Computed values

r²SCAN+rVV10 run on Rb4HgBi2 (R-3m) finished: E_f = -0.48 eV/atom
PET-OMat-S (machine-learned potential) run on ZrSc7As4 (I-42m) finished: volume = 20.2 Å^3/atom
r²SCAN+D4 run on AgGa2AsSe2(100) slab (I-4m2), slab thickness = 10.0 Å finished: vacuum work function = 4.50 eV
HSE06+D3(BJ) run on In2Ga2S3Se (Cm), +2% biaxial strain in the (100) plane finished: calculated E_g^dir = 1.397 eV, E(ε) − E(0) = 6.465 meV atom⁻¹, half-trace of the in-plane stress tensor (compression negative) = 2.109 GPa
r²SCAN+rVV10 run on Ir(SH)Se (P3m1) finished: S 3p electron count per atom (filled states) = 4.3, occupied S 3p band centre relative to the VBM = -5.35 eV
DFT (r2SCAN) run on ZnGaON(010) slab (Pca21) finished: γ_surf = 1.09 J/m²
hybrid DFT (HSE06) run on Cd5Cu (P-3m1) finished: lowest zone-centre optic mode frequency (negative when imaginary) = 16.35 cm-1
r²SCAN+rVV10 run on CsSrNbS4 (P21/m) (remark: elastically unstable) finished: density = 3.39 g/cm3
r²SCAN with spin–orbit coupling run on Yb2CdSb2 (Cmc21) (remark: The undoped crystal's own electrons and holes change the coefficient by 10 μV/K or more up to 10²¹ per cm³ at 300 K, up to 10²¹ at 600 K and up to 10²¹ at 900 K, and the second set's often at heavier doping and lower temperature too. Those values, of which some even have their sign reversed, hang on the overlap, and on giving electrons and holes the same relaxation time. r2SCAN can close a real gap. HSE06 gives these bands no gap; The holes are so heavy that they may hop rather than move in bands, which the calculation assumes) finished: intrinsic c-axis conductivity normalised by the relaxation time τ at 300 K = 9.4 ×10¹⁸ per Ω m s, intrinsic c-axis conductivity normalised by the relaxation time τ at 600 K = 21 ×10¹⁸ per Ω m s, intrinsic c-axis conductivity normalised by the relaxation time τ at 900 K = 37 ×10¹⁸ per Ω m s
DFT (r2SCAN) run on Rb4LiCd3F12 (Im-3m) finished: volume = 16.2 Å^3/atom
DFT (r2SCAN) run on SrHfO3 (Pnma) finished: a-axis length = 5.798 Å, lattice parameter b = 8.164 Å, c lattice constant = 5.769 Å; vs observed: a = 5.765, b = 8.134, c = 5.752 Å (powder, neutron diffraction, on the paper's own axes)
DFT (r2SCAN) run on La4VOSe6 (P63mc), 600 K finished: median mean free path of heat carriers = 2.5 nm, κ-weighted median phonon speed = 1.4 km s⁻¹, median relaxation time of heat-carrying phonons = 1.9 ps
vdW-DF3-opt1 run on SrSb4O6Br2 (I4/mmm) finished: calculated electronic band gap = 0.00 eV
DFT (r2SCAN) run on La2ScPd4Sn3 (P-4m2) finished: density of states at the Fermi level with spin-orbit coupling = 0.72 per eV per atom
DFT (r2SCAN) run on ZrRh2Si2 (I4/mmm) finished: spectral width of the indefinite-permittivity range = 0.00 eV, average interband contribution to Im(ε) in the 800–2500 nm range = 24
hybrid DFT (HSE06) run on Ba2ZrS2Te2 (I4/mmm), +1.5% axial strain in the [001] direction finished: volume = 31.9 Å^3/atom
DFT (r2SCAN) run on La2MgPd4Sn3 (P-4m2) finished: electronic DOS at the Fermi energy = 0.51 per eV per atom
a dielectric-dependent hybrid with spin–orbit coupling run on LaScO3/BaSnxTi1−xO3 (x = 0.75) heterojunction, strained to LaScO3 (001) finished: E_v(LaScO3) - E_v(BaSn0.75Ti0.25O3) = 0.235 eV, calculated band gap of LaScO3 = 6.168 eV, calculated band gap of BaSn0.75Ti0.25O3 = 4.485 eV
GW (G0W0 from r²SCAN) run on β-TeI (C2/m) finished: calculated electronic band gap = 1.40 eV; vs observed: band gap 0.78 eV (β, single crystal, thermal gap from conductivity, electrical conductivity vs temperature)
hybrid DFT (HSE06) run on Ni2GaO2(BO3) ludwigite finished: largest magnitude of the magnetisation integrated over one Ni-centred atomic sphere = 1.71 μ_B, largest magnitude of the magnetisation integrated over one O-centred atomic sphere = 0.12 μ_B
hybrid DFT (HSE06) run on BaMnSe3 (C2/c) finished: calculated electronic band gap = 0.18 eV
DFT (r2SCAN) run on C15 LuRh2 (Fd-3m) finished: volume = 17.0 Å^3/atom; vs observed: volume 16.58 Å³/atom (diffraction)
DFT (r2SCAN) run on V3Co (Pm-3n) finished: (1/ρ)(dρ/dT) at 300 K = 0.40 % per K, volume resistivity at 77 K = 2.0 μΩ·cm, electrical resistivity ρ at 300 K of a 8 nm wire oriented along the most favourable of the three axes = 36 μΩ·cm, current-weighted electron mean free path at 300 K = 6.3 nm, transport relaxation time τ_tr (Drude model, 300 K) = 17 fs, Wiedemann–Franz electronic thermal conductivity at 300 K = 31 W m-1 K-1
DD-PBE0 run on Li3POSe3 (Cm) finished: calculated electronic band gap = 3.75 eV